Crystal, Space group, System, Method, Remark, Result, experimental value
tellurantimony (antimony tritelluride), -, interstitial iron atom (Feᵢ), r²SCAN+rVV10 with HSE06 band edges, further charges may be stable, transition level ε(2+/+) measured from the VBM 0.10 eV; transition level ε(2+/+) measured down from the CBM 0.33 eV; transition level ε(+/0) measured from the VBM 0.38 eV; transition level ε(+/0) measured down from the CBM 0.06 eV, -
CoFe₃, C2/m, -, r²SCAN, -, mean Bader atomic volume of iron 11.4 Å^3; mean Bader atomic volume of cobalt 11.8 Å^3, -
PdAuGa2, C2/m, -, r²SCAN, -, "n(Ga 4p) per atom summed over filled states 2.0; gallium 4p band centre (filled states only, Fermi level at zero) -3.74 eV", -
C14H8Se2, P21/c, -, r²SCAN+rVV10, -, volume 11.4 Å³/atom, "volume = 12.07 Å³/atom (298 K, diffraction)"
antifluorite potassium chloroplatinate, Fm3̄m, "platinum vacancy (V(Pt)), in equilibrium with the competing phases the host would decompose into", r²SCAN+rVV10 with HSE06 band edges, -, formation energy with the Fermi level at midgap 5.22 eV, -
CuEu, Pnma, -, r²SCAN, -, density of states at the Fermi level 0.63 per eV per atom, -
Mg₆S₈Zr, Fm3̄m, hole transport, HSE06 + spin-orbit coupling, -, maximum S²σ/τ at 300 K for abs(S) ≥ 100 μV/K 16 ×10¹⁰ W/(m K² s), -
ordered SnSe₀.₅Te₀.₅, P4/nmm, -, HSE, doubtful: it includes the strain energy of another functional's geometry, formation enthalpy -0.31 eV per atom, -